r2SCAN gives anticotunnite Li2S a static dielectric constant κ of 14.
PBEsol predicts that SnSi3O8 [C2/m] (-2% biaxial strain in the (010) plane) has a static dielectric constant κ of 13.
When Hf0.5Zr0.5O2 (alloy, Pca21) is measured, the static permittivity is 33.66 (at 100 kHz, 12 nm ALD ferroelectric film between TiN electrodes, annealed at 500 °C, from butterfly-shaped voltage sweep, capacitance-voltage). r2SCAN predicts that HfZrO4 [P2_1, #4] has a static dielectric constant κ of 24.
r2SCAN+rVV10 gives cubic Na7TaAs4 [P-43m, #215] a static dielectric constant κ of 16.
As measured, CuAlO2 (R-3m) has a static permittivity of 5.5 (single crystal, along c, polarized infrared reflectance). r2SCAN gives 2H-CuAlO2 [P63/mmc] a static dielectric constant κ of 9.
PBEsol predicts that cubic Sr4Se3S [Pm-3m, #221] has a static dielectric constant κ of 12.
r2SCAN+rVV10 predicts that rhombohedral K4Te3 [R-3m, #166] has a static dielectric constant κ of 8.
r2SCAN gives ScNbO4 [I-4] a static dielectric constant κ of 54.